DFT results

Formula	Symmetry	Method	Result	experiment
Cu₆GeNbS₈	No. 186	r2SCAN	average phonon frequency of the Cu atoms 130 1/cm; average phonon frequency of the Ge atoms 190 1/cm; average phonon frequency of the Nb atoms 233 1/cm; average phonon frequency of the S atoms 269 1/cm	-
W₂Na₂O₇	No. 64	PBEsol	mean atomic volume 14.5 Å³/atom	volume 14.36 Å³/atom (diffraction)